When rhombohedral As1 Ga2 P1 (R-3m) is calculated with LDA, the density of states within about 0.2 eV of the Fermi energy is 0.465 states/eV per atom and the average Fermi velocity is 8.389 10⁵ m/s.
We ran G₀W₀@r2SCAN on Sc2TiO2S2 (P63/mmc) and found that its minimum direct band gap E_g (G0W0 on r2SCAN) is 0.83 eV and its offset of the smallest direct gap above the band gap in G0W0 starting from r2SCAN is 0.00 eV.
We ran PBEsol on fluorite-type SrCl2 and found that its lowest optical-branch frequency at the BZ center (negative for an imaginary mode) is 141.3 cm⁻¹, its average lattice thermal conductivity at 300 K is 2.814 W m-1 K-1 and its average κ_L at 300 K (isotopically pure) is 2.835 W m-1 K-1. In experiments on it, the thermal conductivity is 2.3 W/(m K) (300 K).
When a freestanding sheet of hexagonal Ga1 S1 (P-6m2) (layer number N = 1) is calculated with PBE+D3(BJ), the energy of cleavage is 0.29 J/m².
We ran PBE+D4 on cubic Be1 Te1 (F-43m) (+1.2% equibiaxial strain in (110)) and found that its total energy per atom referenced to zero strain is 2.686 meV atom⁻¹ and its avg. in-plane stress (+ = tension) is 1.636 GPa.
We ran PBEsol on AgCuAl (P3m1) and found that its average volume per atom is 14.5 Å^3/atom.
We ran PBEsol on CsCl-type MgAu (uniaxially strained by -0.8% along [001]) and found that its average volume per atom is 17.3 Å^3/atom. In experiments on unstrained MgAu (Pm-3m), the volume is 17.31 Å³/atom (diffraction).
When B2 RhAl (-1.5% [111] uniaxial strain, lateral dimensions fixed) is calculated with PBEsol, the average nearest-neighbor distance is 2.535 Å, the shortest Rh–X distance (X in the first shell) is 2.535 Å and the maximum first-shell bond length around rhodium is 2.570 Å.